Calculations on ordered Ga0.4Al0.6As (No. 8) (under an applied pressure of 1 GPa) with LDA yield an average volume per atom of 22.0 Å³/atom.
With GGA-PBEsol, we obtain for FrK4Br5 (No. 71) (+2.4% uniaxial strain parallel to [010]) an average volume per atom of 39.0 Å³/atom.
With r2SCAN+rVV10, we obtain for C12H11BrO2 (No. 4) an average volume per atom of 10.1 Å³/atom.
With r²SCAN, we obtain for Cs3Nb2AsSe11 (No. 9) an average volume per atom of 33.0 Å³/atom. When it is measured, the volume is 31.08 Å³/atom (diffraction).
With HISS, we obtain for TiS (P-62m) an average volume per atom of 16.4 Å³/atom. Experimentally, TiS (R-3m) has a volume of 14.86 Å³/atom (diffraction).
Calculations on Ba11W4O23 (No. 1) with HSE yield an average volume per atom of 17.2 Å³/atom.
With r²SCAN, we obtain for La2Pd4Ge3As (No. 99) an average volume per atom of 19.5 Å³/atom.
Calculations on a random substitutional alloy of Zn0.943Ge0.057Te (No. 216) with r2SCAN+rVV10 yield an average volume per atom of 28.5 Å³/atom.
Calculations on La2CdCu (P4/mmm) with GGA-PBEsol yield an average volume per atom of 25.7 Å³/atom.
With r²SCAN, we obtain for K5NpO6 (No. 12) an average volume per atom of 17.9 Å³/atom.
With r²SCAN, we obtain for half-Heusler LiZnAs (No. 216) an average volume per atom of 17.2 Å³/atom.
With r²SCAN, we obtain for CaZn3 (No. 62) an average volume per atom of 18.8 Å³/atom.
Calculations on PdSO4 (No. 84) with r²SCAN yield an average volume per atom of 13.7 Å³/atom.
With r2SCAN+D3(BJ), we obtain for LuTaS4 (No. 10) an average volume per atom of 22.2 Å³/atom.
With r²SCAN, we obtain for Fe8AlGe2Si8 (No. 123) an average volume per atom of 11.8 Å³/atom.
With r²SCAN, we obtain for ZnAlON (No. 156) an average volume per atom of 11.0 Å³/atom.
With r2SCAN+SOC, we obtain for VNbWC3 (No. 107) an average volume per atom of 10.3 Å³/atom.
Calculations on Mn13Ge2 (No. 2) with r2SCAN+rVV10 yield an average volume per atom of 14.3 Å³/atom.
With r2SCAN+rVV10, we obtain for Cs4RbNaAs2 (P-6m2) an average volume per atom of 41.9 Å³/atom.
With r²SCAN, we obtain for Mg2Rh (No. 63) an average volume per atom of 16.3 Å³/atom.
With HISS, we obtain for TaW3 (No. 63) an average volume per atom of 16.1 Å³/atom.
With r2SCAN+rVV10, we obtain for Ca3PBr3 (No. 11) an average volume per atom of 29.1 Å³/atom.
Calculations on stannite Cu2ZnGeTe4 (biaxially strained by +0.5% in the (110) plane) with GGA-PBEsol yield an average volume per atom of 26.9 Å³/atom.
With GGA-PBEsol, we obtain for CrAu5 (Cmmm) (-3.6% uniaxial strain along [010]) an average volume per atom of 16.8 Å³/atom.
With r2SCAN+rVV10, we obtain for C12H16Cd5Cl2N28O2 (No. 2) an average volume per atom of 11.9 Å³/atom.
With r2SCAN+rVV10, we obtain for CBrN (No. 59) (under an applied pressure of 6 GPa) an average volume per atom of 16.3 Å³/atom.
With LAK, we obtain for SrAl2C2 (P-3m1) (-1% biaxial strain in the (0001) plane) an average volume per atom of 14.0 Å³/atom.
With r2SCAN+rVV10, we obtain for In6P2As3Sb (Pmm2) an average volume per atom of 28.2 Å³/atom.
With r²SCAN, we obtain for LaNi2PN (No. 63) an average volume per atom of 13.7 Å³/atom.
Calculations on infinite-layer CaCuO2 (-1.5% uniaxial strain parallel to [110]) with LDA yield an average volume per atom of 11.0 Å³/atom.
With r²SCAN, we obtain for Cu2Al3Se (No. 166) an average volume per atom of 17.1 Å³/atom.
With PET-MAD-S 1.6 (machine-learned potential), we obtain for ordered In0.4Ga0.6P0.4As0.6 (No. 44) (biaxially strained by -2% in the (001) plane) an average volume per atom of 23.4 Å³/atom.